Simulation summary

Crystal & Space group & Case & observed & Theory & Remark & Result \\
\hline
cryolite-type Na$_{3}$ScF$_{6}$ & - & (001)-oriented surface, film thickness 12.2 Å & - & r2SCAN+D3(BJ) & - & surface energy 0.63 J/m2 \\
BaV2O2F8 & I-42d & - & - & hybrid DFT (HSE06) & - & calculated least direct gap 5.85 eV; density 1.64 g/cm³; energy above competing phases 45 meV/atom \\
Sr$_{2}$Ag$_{3}$Ga$_{5}$ & Ibam & - & - & DFT (r2SCAN) & - & volume 21.5 Å³/atom \\
La$_{2}$Rh$_{4}$IrB$_{4}$ & Fmmm & - & - & DFT (r2SCAN) & - & energy of formation -0.78 eV/atom \\
CdTcF$_{6}$ & R$\bar{3}$ & - & - & DFT (r2SCAN) & - & Curie Weiss temperature -1.2 K \\
BaGaSb & P3m1 & temp. 600 K & - & r2SCAN+rVV10 & - & frequency below which heat is carried in 100 nm grains (50%) 56 cm-1; frequency below which heat is carried in 100 nm grains (90%) 91 cm-1 \\
Ta$_{3}$S$_{4}$ & C2/m & - & - & DFT (r2SCAN) & - & net moment 0.00 μB/atom \\
CaCoGe$_{2}$ & Cmcm & - & - & DFT (r2SCAN) & - & bulk modulus 79 GPa \\
Na3MnTi2S6 & P-1 & - & - & hybrid DFT (HSE06) & - & calculated band gap 1.26 eV \\
polar orthorhombic hafnia-type ZrO$_{2}$(100) with a Pd(111) overlayer & - & - & - & r2SCAN+rVV10 & this method failed a lab check: a work of adhesion's change between two substrates & work of separation 1.34 J/m²; work of adhesion (at most twice the metal's surface energy) 1.34 J/m²; contact angle 107 degrees \\
Nb$_{8}$Ag & I4/mmm & under biaxial strain of +1% in the (001) plane, other dimensions fixed & - & DFT (r2SCAN) & - & mean distance to the nearest neighbour 2.845 Å; shortest distance from Ag to its first shell of neighbours 2.919 Å; longest distance from Ag to its first shell of neighbours 3.392 Å \\
C8H9Cl2NO4 & P-1 & - & volume 10.96 Å³/atom (303 K, diffraction) & r2SCAN+rVV10 & - & volume 10.2 Å³/atom \\
double perovskite Sr$_{2}$CaIrO$_{6}$ & - & - & - & DFT (r2SCAN) & - & elastic constant (C46) 5.1 GPa \\
substitutional P on the Ge or Si site at the SiO$_{2}$/Si$_{0.5}$Ge$_{0.5}$(001) heterointerface & - & 0.81×10¹⁴ atoms/cm² & - & DFT (r2SCAN) & includes band bending; an idealized interface; this method failed its lab check & potential step from the dopant (rise of SiO2's bands against Si0.5Ge0.5's) -0.40 eV \\
Cd$_{4}$SiSe$_{6}$ & Cc & - & - & r2SCAN+rVV10 & - & mean Bader basin volume (Cd) 20.6 Å³; mean Bader basin volume (Si) 7.7 Å³; mean Bader basin volume (Se) 32.7 Å³ \\
Cd$_{6}$S$_{5}$Te & P3m1 & - & - & PET-OMat-S (machine-learned potential) & - & elastic constant C44 14.38 GPa; Poisson's ratio (Hill average) 0.349; longitudinal speed of sound in a polycrystal 3.834 km/s; transverse speed of sound in a polycrystal 1.847 km/s; elastic Debye temperature 204.3 K \\
Ti4BTe2 & I4/m & - & - & DFT (r2SCAN) & metallic, and in good metals electrons carry most of the heat & bulk over shear modulus 1.56; longitudinal sound speed 4.96 km/s; transverse sound speed 2.92 km/s; mean sound speed 3.24 km/s; Debye temperature 369 K; minimum lattice thermal conductivity 0.88 W/(m K) \\
Mn$_{2}$Ni$_{3}$Ge & R$\bar{3}$m & - & - & DFT (r2SCAN) & - & resistivity times mean free path along worst axis 21.3 ×10⁻¹⁶ Ω m² \\
CuAl$_{7}$ & P4/mmm & - & - & r2SCAN-L & - & volume 15.1 Å³/atom \\
MoCr$_{3}$Al$_{2}$C$_{2}$ & P3m1 & +1% biaxial strain parallel to (10$\bar{1}$0) & - & hybrid DFT (HSE06) & - & volume 11.4 Å³/atom \\
Co$_{3}$Cu & Pmmn & - & - & SevenNet-l3i5 (machine-learned potential) & - & volume 11.1 Å³/atom \\
LuNiSn$_{4}$ & Cmmm & - & - & DFT (r2SCAN) & - & energy of formation -0.27 eV/atom \\
Fe3N & C2221 & (001) surface, ending in N over 3 Fe & - & DFT (r2SCAN) & - & work function 5.45 eV \\
Fe4Co5 & I4/mmm & - & - & DFT (r2SCAN) & - & site moments (Fe) 2.96 μB \\